According to r2SCAN meta-GGA, In₂Pt₃ in #194 (remark: without LO-TO splitting) has a top optical phonon of 218 cm-1.
At the r2SCAN+rVV10 level, Zn₂CdMgTe₄ in #121 (remark: without LO-TO splitting) shows a top optical phonon of 274 cm-1.
According to PET-OMat-S (machine-learned potential), B20 cobalt monosilicide in #198 (+2.4% uniaxial strain along [110]) (remark: without LO-TO splitting) has a top optical phonon of 427 cm-1. In experiments on unstrained CoSi (P213), the highest zone-centre phonon is 420 cm⁻¹ (single crystal, infrared reflectivity).
At the r2SCAN+U level, BaMnAlF7 in C2/c (remark: without LO-TO splitting) shows a top optical phonon of 653 cm-1.
According to PET-OMat-S (machine-learned potential), Ti3WO8 in Immm (remark: without LO-TO splitting) has a top optical phonon of 714 cm-1.
At the DFT (PBEsol) level, SnCaSi₂O₇ in #5 (remark: without LO-TO splitting) shows a top optical phonon of 1005 cm-1.
According to HSE06 hybrid DFT, Pt₂HfSi₂ in #139 (on the lattice of HfNi2Si2) (remark: without LO-TO splitting) has a top optical phonon of 779 cm-1.
At the SevenNet-0 (machine-learned potential) level, TaScSr₂O₆ in #123 (remark: without LO-TO splitting) shows a top optical phonon of 772 cm-1.
At the r2SCAN meta-GGA level, In₃Gd₅O in #140 (remark: without LO-TO splitting) shows a top optical phonon of 385 cm-1.
According to HSE06 hybrid DFT, Cr₃N in #182 (-1.5% biaxial strain in the (0001) plane) (remark: without LO-TO splitting) has a top optical phonon of 697 cm-1.
At the PET-OMat-S+D3(BJ) (machine-learned potential) level, AlNaSe₂ in #15 (-1.6% biaxial strain in the (001) plane) (remark: doubtful: it relaxed to a cell whose proportions differ from the given one's by over 8%; without LO-TO splitting) shows a top optical phonon of 408 cm-1.
At the r2SCAN+rVV10 level, C₂H₈Cl₂MnN₄O₂ in #45 (remark: without LO-TO splitting) shows a top optical phonon of 3629 cm-1.